Calculations on tetragonal CaMn₂Ge₂ [I4/mmm, No. 139] with DFT (r2SCAN) yield a magnetic moment of 0.00 Bohr magnetons per atom.
With DFT (r2SCAN), we obtain for CaAg(SeO3)2 [C2/c] an electric field gradient V_zz at Se of -34.5 ×10²¹ V/m² and an asymmetry parameter of the electric field gradient at Se of 0.09.
Calculations on Mo2IrAg2Pt3 [Pmm2] with optB86b-vdW yield an electronic density of states near the Fermi level (within about 0.2 eV) of 0.960 states/eV per atom.
Calculations on monoclinic La(CN₂)F [P2₁/m, No. 11] with DFT (r2SCAN) yield an average self-force constant of La of 174 N/m, an average self-force constant of C of 871 N/m, an average self-force constant of N of 484 N/m and an average self-force constant of F of 95 N/m.
With DFT (r2SCAN), we obtain for tetragonal Hf₆InSn [P4/mmm, No. 123] a real dielectric function ε_1(633 nm) of -9.3 and an imaginary part of the dielectric function at 633 nm of 19.
Calculations on Sc2AlGaN4 [C2/m] with hybrid DFT (HSE06) yield an E_form of -1.34 eV per atom.
With r2SCAN shifted to the HSE06 gap, we obtain for beta-Si3N4 [P63/m] a threshold energy for direct absorption of 1 per micrometer of 6.56 eV, a calculated offset of the absorption onset above the band gap of 0.79 eV, a threshold energy for direct absorption of 10 per micrometer of 7.29 eV, an α_dir(589 nm) of 0.00 per μm and a η_max of an ideal 0.5 μm thick solar cell (direct transitions only) of 0.0 %.
With HISS, we obtain for hexagonal Nb₆NiBi₂ [P6̄2m, No. 189] a cell volume per atom of 18.6 Å^3/atom.
With DFT (r2SCAN), we obtain for Fr2PtH6 [Fm-3m] a mean net atomic charge of Fr from Bader analysis of 0.84 e, a mean net atomic charge of Pt from Bader analysis of 0.11 e and a mean net atomic charge of H from Bader analysis of -0.30 e.
Calculations on monoclinic ordered GeSe₀.₅S₀.₅ [P2₁/m, No. 11] with hybrid DFT (HSE06) yield a calculated min. direct gap of 1.57 eV and a calculated E_g^SOC of 1.53 eV. Experimentally, GeSe0.5S0.5 (alloy, Pnma) has a smallest direct gap of 1.38 eV (polarised absorption and photoreflectance) and a band gap of 1.38 eV (polarised absorption and photoreflectance).
With hybrid DFT (HSE06), we obtain for CuSbS2 [Pnma] a calculated min. direct gap of 1.52 eV, a calculated E_g^SOC of 1.44 eV and a calculated direct band gap with SOC of 1.45 eV. Experiment gives it a smallest direct gap of 1.6 eV (300 K, optical absorption) and an optical gap of 1.4 eV (taken as an indirect edge, at an unstated temperature, by diffuse reflectance, on a powder).
Calculations on monoclinic C₁₂H₁₆N₂ [P2₁/c, No. 14] with r2SCAN+rVV10 yield an energy above the ground-state hull of 220 meV atom⁻¹, a cohesive energy of 4.63 eV per atom and a crystal density of 1.20 g/cm^3.
Calculations on Sr5In6 [P-6m2] with DFT (r2SCAN) yield a bandwidth of hyperbolic dispersion of 0.00 eV and a mean ε2 over 800–2500 nm (interband only, no Drude term) of 37.
Calculations on trigonal Rb₃LiPu₂O₉ [P3̄m1, No. 164] with DFT (r2SCAN) yield a magnitude of the Pu spin magnetic moment with spin-orbit coupling of 1.11 μ_B.
With DFT (r2SCAN), we obtain for monoclinic NaZn(BH₄)₃ [P2₁/c, No. 14] a crystal density of 1.36 g/cm^3.
Calculations on rhombohedral HfSnPtSe₆ [R3, No. 146] (under 3 GPa) with HSE06+D3 yield a unit-cell parameter a of 6.374 Å, a cell length c of 17.48 Å, a crystal density of 7.826 g/cm^3, a mean nearest-neighbour distance of 2.541 Å, a shortest Pt nearest-neighbour distance of 2.507 Å and a longest Pt bond length in the first coordination shell of 2.510 Å.
Calculations on a (101)-oriented tetragonal ScZn₁₂ surface [I4/mmm, No. 139] (terminated by a half layer of Zn, with Zn and 4 Zn beneath and, on the other side, terminated by a half layer of Zn, with ScZn₄ beneath) with DFT (r2SCAN) yield a mean specific surface energy of 1.07 J/m2 and an isotropic part of the mean tensile surface stress of 1.1 N/m.
Calculations on cubic Sc₄O [Pm3̄m, No. 221] with DFT (r2SCAN) yield a DOS at the Fermi level of 0.60 per eV per atom.
Calculations on an Au_Ni center in cubic ZrNi₄In [F4̄3m, No. 216] (1 of 16 replaced) with DFT-PBEsol yield an electronic density of states near the Fermi level (within about 0.4 eV) of 0.833 states/eV per atom.
With DFT (r2SCAN), we obtain for BaMg4Ga [Pmma] a real dielectric function ε_1(633 nm) of -8.5 and an imaginary part of the dielectric function at 633 nm of 28.
Calculations on tetragonal ScHfSn [P4/nmm, No. 129] with DFT (r2SCAN) yield a modulus of rigidity (G) of 39.1 GPa, a modulus of elasticity in tension of 102 GPa, a Poisson's coefficient ν of 0.31, a crystal density of 8.12 g/cm^3, a bulk modulus under hydrostatic loading of 87.8 GPa and a universal anisotropy index A^U of 1.4.
With DFT (r2SCAN), we obtain for orthorhombic Sc₂HfNi₄Si₄ [Immm, No. 71] an electric field gradient V_zz at Sc of 1.22 ×10²¹ V/m², an asymmetry parameter of the electric field gradient at Sc of 0.98, an abs(C_Q) for Sc of 6.50 MHz, a maximum scandium nuclear quadrupole resonance (NQR) frequency of 1.25 MHz, an electric field gradient V_zz at Hf of 3.82 ×10²¹ V/m² and an asymmetry parameter of the electric field gradient at Hf of 0.26.
With DFT (r2SCAN), we obtain for cubic LaZn₃O₄ [Pm3̄n, No. 223] an electronic density of states near the Fermi level (within about 0.4 eV) of 0.171 states/eV per atom.
Calculations on monoclinic PZT 80/20 (Pb₅Zr₄TiO₁₅) [Cm, No. 8] with DFT (r2SCAN) yield a maximum longitudinal piezoelectric modulus e of 4.39 C m⁻², a maximum longitudinal piezoelectric coefficient d_33* of 55.9 pC/N, a largest shear piezoelectric strain coefficient of 128 pC/N, a magnitude of the piezoelectric charge constant under hydrostatic pressure of 13.0 pC/N, a highest longitudinal piezoelectric coefficient g of 84.6 mV m/N and a max. coupling kt² of 23.4 %.
Calculations on monoclinic PdPtSe₄ [P2₁/c, No. 14] ((1,1) superlattice) with DFT-PBEsol yield a crystal density of 8.868 g/cm^3, a mean nearest-neighbour distance of 2.536 Å, a unit-cell parameter a of 6.145 Å, a unit-cell parameter b of 6.135 Å, a cell length c of 6.134 Å and a lattice angle β of the conventional cell of 90.61 °.
Calculations on tetragonal SrCo₂GeP [I4mm, No. 107] with r2SCAN+rVV10 yield an electronic density of states near the Fermi level (within about 0.2 eV) of 0.461 states/eV per atom.
With DFT (r2SCAN), we obtain for monoclinic CaGeSiO₅ [C2/c, No. 15] a cell volume per atom of 10.8 Å^3/atom.
Calculations on I4/mmm In(001) on Fm-3m Cu(100), fit 4 with r2SCAN+rVV10 yield a work per unit area to separate the interface into two free surfaces of 2.16 J/m2, a smallest cross-interface atomic separation of 2.54 Å and a Φ(In) − Φ(Cu) of -0.475 eV.
With r2SCAN+rVV10, we obtain for the (001) surface of La6SiSe3S2 [C2/m] (ending in half a plane of S over La, Se and La and, on the other side, ending in half a plane of S over La, Se, La and Si) a mean specific surface energy of 1.20 J/m2 and an isotropic part of the mean tensile surface stress of 0.4 N/m.
Calculations on Hf3Pd4In [P4/mmm] with DFT (r2SCAN) (remark: metallic, and in good metals electrons carry most of the heat) yield a B/G of 4.93, a longitudinal sound velocity of 3.92 km/s, a transverse wave speed c_T of 1.57 km/s, an average sound velocity of 1.77 km/s, a θ_D of 201 K and a minimum phonon thermal conductivity of 0.57 W m-1 K-1.
Calculations on MoO₂(001) (P4₂/mnm)/Sr₄P₂O(001) (I4/mmm) with r2SCAN+rVV10 (remark: this method failed a lab check: work of separation) yield a work per unit area to separate the interface into two free surfaces of 2.32 J/m2.
With PBEsol0, we obtain for monoclinic Ba₅B₃O₉F [Cm, No. 8] a calculated minimum direct band gap of 5.923 eV. In the lab, Ba5B3O9F (orthorhombic, Sr5(BO3)3F type, Pnma) shows an optical gap of 5.42 eV (single crystal, 80 K, optical absorption).